Computed values

Calculations on KHo2CuSe4 (Cmcm) with HSE06 (remark: 4f levels left out) yield a calculated least direct gap of 1.91 eV.

Calculations on PaCa2Cs3Se6 (C2/m, No. 12) with HSE06 yield a calculated least direct gap of 3.03 eV, a calculated band gap with spin-orbit coupling of 2.86 eV and a calculated least direct gap with spin-orbit coupling of 2.89 eV.

In the lab, Y2SiO5 (C2/c) shows an optical gap of 6.69 eV (8 K). Calculations on X2 phase yttrium monosilicate with B3LYP yield a calculated least direct gap of 6.71 eV.

In experiments on Mg2GeSe4 (orthorhombic, Pnma), the band gap is 2.02 eV (single crystal). With HSE06, we obtain for Mg2GeSe4 (I-42m, No. 121) a calculated least direct gap of 3.22 eV and a calculated band gap with spin-orbit coupling of 2.98 eV.

Calculations on Y2Zr2O7 (yttrium zirconate) (Amm2, No. 38) with HSE06 yield a calculated least direct gap of 4.67 eV and a calculated band gap with spin-orbit coupling of 4.59 eV.

With HSE06, we obtain for PtFeHf2Sb2 (I-42d, No. 122) a calculated least direct gap of 1.73 eV, a calculated band gap with spin-orbit coupling of 1.65 eV and a calculated least direct gap with spin-orbit coupling of 1.69 eV.

Calculations on Sc2Sr2O5 (C2/m, No. 12) with HSE06 yield a calculated least direct gap of 5.29 eV and a calculated band gap with spin-orbit coupling of 5.26 eV.

Calculations on C14H28N4O18S2V2 (P-1, No. 2) with HSE06 yield a calculated least direct gap of 4.00 eV.

Calculations on AlOsRuTa (F-43m, No. 216) with HSE06 yield a calculated least direct gap of 1.05 eV, a calculated band gap with spin-orbit coupling of 0.35 eV and a calculated least direct gap with spin-orbit coupling of 1.00 eV.

Calculations on LaMgB5O10 (lanthanum magnesium borate) (P2_1/c, No. 14) with r2SCAN yield a calculated least direct gap of 5.65 eV.

Calculations on AgNbF6 (Fm-3m) with HSE06 yield a calculated least direct gap of 4.54 eV.

With r2SCAN, we obtain for BaCe2CoS5 (I4/mcm) a calculated least direct gap of 0.29 eV.